Calculated properties

| crystal | symmetry | case | experimental value | theory | remark | result |
|---|---|---|---|---|---|---|
| WSi2(001) (I4/mmm)/TaON(11-1) (P2_1/c) | - | - | - | r2SCAN+rVV10 | - | d_min (film–substrate) 1.71 Å; interfacial dipole energy 0.136 eV |
| Y5AuSe4 | I4/m | - | - | r²SCAN | - | elastic constant C16 17.8 GPa |
| Al2Li2S6Si | Cc, no. 9 | - | - | GGA-PBEsol | - | average volume per atom 20 A^3/atom |
| Cu8Ge3 | C2/m, no. 12 | - | - | r²SCAN | - | average Bader volume per Cu atom 11.6 Å3; average Bader volume per Ge atom 15.1 Å3 |
| Fe2O3 | R-3c, no. 167 | (10-11)-oriented surface, 7.8-Å-thick slab | - | GGA-PBEsol | - | D(E) averaged from about 0.2 eV below to about 0.2 eV above E_F 0.653 states/eV per atom; spin polarization ratio near the Fermi energy -53.74 %; maximum local spin moment 2.589 μ_B |
| As4Ba4Si | P-43n, no. 218 | - | - | r2SCAN+rVV10 | - | K/μ 1.88; longitudinal wave velocity 3.81 km s⁻¹; shear sound velocity 2.12 km s⁻¹; mean sound speed 2.36 km s⁻¹; θ_Debye 220 K; theoretical minimum κ_L 0.44 W/m·K |
| Rb3Sr2CeO6 | C2/m | - | - | r²SCAN | - | μ_0M_s 0.051 T; spin polarization at the Fermi level -100 % |
| FePtSb2Ti2 | I-42d, no. 122 | H in an interstitial position | - | r2SCAN with HSE06 band edges | - | trap level E_t − E_v (+/-) 1.22 eV; trap depth E_c − E_t (+/-) 0.37 eV |
| Fr2TlRhF6 | Fm-3m | (110) surface, 6.5 Å film | - | GGA-PBEsol | - | surface energy 0.2 J m-2 |
| Pb0.619Ba0.381TiO3 | P4mm, no. 99 | random substitutional alloy | - | HSE06 | - | bandgap calculated with spin–orbit coupling (SOC) 3.28 eV; calculated smallest direct band-gap energy E_g,dir 3.71 eV; calculated E_g bowing factor 1.43 eV |
| CuInO3SSr2 | P4/nmm, no. 129 | hole transport | - | HSE06 with spin–orbit coupling | - | peak thermoelectric power factor per relaxation time at 300 K 9.5 ×10¹⁰ W/(m K² s); peak thermoelectric power factor per relaxation time at 600 K 18 ×10¹⁰ W/(m K² s); peak thermoelectric power factor per relaxation time at 900 K 25 ×10¹⁰ W/(m K² s) |
| AgAl2Cu | Cmme, no. 67 | lattice fixed to that of IrCuAl2 | - | r²SCAN | - | D(E) averaged from about 0.2 eV below to about 0.2 eV above E_F 0.292 states/eV per atom |
| Ba9In4H | I4/m | - | - | r²SCAN | - | nearest-neighbour bond length d(Ba–H) 2.98 Å; nearest-neighbour bond length d(Ba–In) 3.55 Å |
| Ba2MnSe5Zr | Cmc2_1, no. 36 | - | - | HSE06 | - | calculated band gap 1.3 eV |
| O6PuRa2Zn | Fm-3m, no. 225 | - | - | HSE06 | - | calculated smallest direct band-gap energy E_g,dir 2.68 eV |
| B2Ir2La3N3 | I4/mmm, no. 139 | - | - | r²SCAN | - | mean Bader charge on lanthanum atoms 1.79 e; mean Bader charge on iridium atoms -0.67 e; mean Bader charge on boron atoms 0.89 e; mean Bader charge on nitrogen atoms -1.93 e |
| Bi3O9Ru2Sc | C2/m, no. 12 | - | - | r²SCAN | - | a-axis length 16.87 Å; b-axis lattice constant 5.817 Å; unit-cell parameter c 4.028 Å; mass density 8.584 g/cc; avg. NN distance r_NN 2.073 Å; lattice angle β of the conventional cell 94.66 ° |
| Rb3SeTe3V | R3m, no. 160 | - | - | rSCAN | - | directionally averaged hole effective mass (harmonic mean) 0.826 m0 |
| In(110) (I4/mmm)/HfO2(010) (Pbca), coincidence cell 2 | - | - | - | r2SCAN+rVV10 | - | d_min (film–substrate) 2.26 Å; interfacial dipole energy -0.168 eV |
| Cl6NbRb2 | Fm-3m, no. 225 | (111)-oriented surface, 11.5-Å-thick slab | - | r²SCAN | - | surface energy 0.1 J m-2 |
| GaRhO3 | R-3 | at 600 K | - | r²SCAN | - | median phonon mean free path for heat conduction 35 nm; κ-weighted median phonon speed 3.9 km s⁻¹; median relaxation time τ of the heat carriers 7.9 ps |
| non-crystalline Si60H27C13 (1.908 g/cc) | - | - | - | r2SCAN+rVV10 | a learned potential made the glass; the alloy has partly unmixed | harmonic c_V at 100 K 0.339 kJ/(kg K); harmonic c_V at 150 K 0.521 kJ/(kg K); harmonic c_V at 200 K 0.661 kJ/(kg K); harmonic c_V at 250 K 0.767 kJ/(kg K); harmonic c_V at 300 K 0.846 kJ/(kg K); harmonic c_V at 400 K 0.957 kJ/(kg K) |
| O5V2 | C2/m, no. 12 | - | O5V2 (Pmmn): smallest direct gap 2.3 eV (powder, diffuse reflectance), band gap 2.2 eV | HSE06 | - | calculated smallest direct band-gap energy E_g,dir 3.40 eV; bandgap calculated with spin–orbit coupling (SOC) 3.28 eV |
| GeHgSb2 | I-42d, no. 122 | - | - | G0W0@HSE06 with spin-orbit coupling | - | signed inversion gap at the G0W0 level (negative when bands are inverted) -0.90 eV; G0W0 class margin 0.14 eV; lasting inversion energy from one-shot GW 0.00 eV |
| K2O8Ru3 | C2/m, no. 12 | - | - | r²SCAN | - | effective mass of holes in the b direction 2.2 m0; m_h* along c 15 m0 |
| Fe6AlSn | P4/mmm | - | - | r²SCAN | - | resistivity × MFP, worst axis 13.8 ×10⁻¹⁶ Ω m²; current spin polarization 78 % |
| NbPb2Se2 | R3m, no. 160 | (0001)-oriented surface | - | r2SCAN+rVV10 | - | surface energy 0.4 J m-2 |
| Na4O5W | P2_1/c, no. 14 | - | - | r²SCAN | - | average volume per atom 12 A^3/atom |
| KRbSe5 | Cm, no. 8 | - | - | r2SCAN+rVV10 | - | formation enthalpy -0.7 eV/atom |
| SmN | Fm-3m | - | formation enthalpy -330 kJ/mol (rock salt) | r²SCAN | - | formation enthalpy -1.7 eV/atom |
| O3SnTl2 | Pnma, no. 62 | 119Sn Mössbauer parameters | - | r²SCAN | - | δ_IS (Sn, rel. to CaSnO3 or SnO2) 0.30 mm/s; Sn Mössbauer ΔE_Q -0.75 mm/s; EFG V_zz (Sn) 8.83 ×10²¹ V/m²; Sn-site field-gradient asymmetry parameter 0.36 |
| β-B2O3 | - | (010)-oriented surface, terminated by O over B | - | r²SCAN | - | unoccupied surface-state depth (E_c − E_ss) 1.99 eV; mean in-plane tensile surface stress 1.5 N/m |